Simulation summary

Compound	Space group	Case	expt.	Functional	Remark	Result
orthorhombic Ni2Si(101)/tetragonal RbAgO(110)	-	-	-	r²SCAN+rVV10	-	closest atomic contact across the interface 1.67 angstrom; interfacial dipole shift 3.06 eV
TiV2Fe3	P4/mmm	-	-	r2SCAN	-	interband contribution to ε2 at 3 eV 22; interband contribution to ε2 at 5 eV 9.1
Ti3N2S	P63/mmc	-	-	r2SCAN	-	bare plasma frequency ωpl 3.08 eV; root-mean-square Fermi velocity 3.53 ×10⁵ m/s; interconnect figure of merit ρλ 19.4 ×10⁻¹⁶ Ω m²; min. plasma freq. 2.87 eV; plasma frequency along the direction where it is highest 3.47 eV; resistivity–mean free path product along the best axis 16.2 ×10⁻¹⁶ Ω m²
Mo2 Se3 Te5 W2	Pm	-	-	LDA	-	electron effective mass m* 0.75 m_e
F2 Li3 Mn1 O2	Cmmm	-	-	r²SCAN+U	-	calculated E_gap 3.17 eV
Fe2 Pt2 Rh7	P-1	-	-	r2SCAN	-	E_f -0.10 eV per atom
Al1 Fe1 Rh2	Fm-3m	-	-	PBEsol	-	room-temperature resistivity 6.5 μΩ-cm
Ag7 S2 Te2	C2/m	-	-	r2SCAN	-	E_f -0.02 eV per atom
N2 Sr1 Ti1	P4/nmm	lithium on the strontium site (Li_Sr), in the growth that favours it most	-	r²SCAN with HSE06 band edges	-	formation energy (EF = Eg/2) 1.89 eV
Cu10 Sn3	P6_3/m	-	-	r2SCAN	-	DOS at EF with SOC 0.22 per eV per atom
Sr2V0.25Ir0.75O4	I4/mmm	random alloy	-	r²SCAN+U	-	E_f -2.47 eV per atom
Mg2LaZnAs3	P63/mmc	on the lattice of Mg2LaZnP3	-	v2-sregTM	-	electron effective mass m* 0.41 m_e
BaTiRuP2	I-4m2	-	-	r2SCAN	-	abs(CQ) for Ti 27.2 MHz; highest pure quadrupole resonance frequency of titanium 5.82 MHz; principal component of the electric field gradient at the ruthenium site 1.60 ×10²¹ V/m²; ruthenium electric field gradient (EFG) asymmetry parameter 0.00; abs(CQ) for Ru 17.8 MHz; highest pure quadrupole resonance frequency of ruthenium 5.34 MHz
Ag4 Mg3 Ti1	P4/mmm	-	-	MACE-MPA-0 (machine-learned potential)	-	E_f -0.13 eV per atom
GaAs(001)–Yb3Si5 interface	-	-	-	r²SCAN with HSE06 band edges	this method failed a lab check: a barrier's change between two contacts on one III–V crystal; this method failed a lab check: a barrier's change between two nitrides or other such compounds on Si or Ge	n-SBH 0.21 eV; p-SBH 1.02 eV
Cs3 Nd2 Pr1 Te6	C2/m	-	-	HSE06	4f levels left out	calculated direct band gap 2.41 eV; calculated Eg (with SOC) 1.60 eV; calculated minimum vertical band gap in the presence of SOC 2.29 eV
Cu2 La1 O4	C2/c	-	-	r²SCAN+DMFT at 600 K	-	smaller of the magnetic-ion shares of the valence and conduction band edge states in DMFT, taken as 0 when no gap exists or a wide band sets it 11 %
Bi2 Hf6 Zn1	P-62m	-	-	PBEsol	-	electronic DOS in a window of about ±0.2 eV centered on the Fermi energy 0.423 states/eV per atom
rhombohedral LaAlO3	R-3c	-	volume 11.05 Å³/atom (diffraction)	PBEsol	-	V/N 10.8 Å3/atom
Cr1 N4 Ti2 Zr1	R3m	-	-	OFR2	-	magnetic moment per atom 0.26 μB/atom
SiICl2	C2/m	-	-	r²SCAN+rVV10	-	E_hull 42 meV/atom; cohesive energy of the solid 3.25 eV per atom; crystal density 2.74 g/cc; energy of formation including the spin-orbit interaction -1.021 eV per atom
CaLa2Te3	Immm	-	-	r²SCAN+rVV10	-	bare plasma frequency ωpl 3.76 eV; root-mean-square Fermi velocity 5.96 ×10⁵ m/s; interconnect figure of merit ρλ 21.4 ×10⁻¹⁶ Ω m²; min. plasma freq. 2.96 eV; plasma frequency along the direction where it is highest 4.27 eV; resistivity–mean free path product along the best axis 18.0 ×10⁻¹⁶ Ω m²
Cd1 Pb3 S1 Se3	Immm	Imm2 order with 42% unlike pairs	-	SevenNet-l3i5 (machine-learned potential)	-	E_f -0.53 eV per atom
B1 Rh2 Sr1 Zn2	P4/mmm	-	-	r2SCAN	-	bare plasma frequency ωpl 3.92 eV; root-mean-square Fermi velocity 4.44 ×10⁵ m/s; interconnect figure of merit ρλ 16.4 ×10⁻¹⁶ Ω m²; min. plasma freq. 3.84 eV; plasma frequency along the direction where it is highest 4.07 eV; resistivity–mean free path product along the best axis 16.3 ×10⁻¹⁶ Ω m²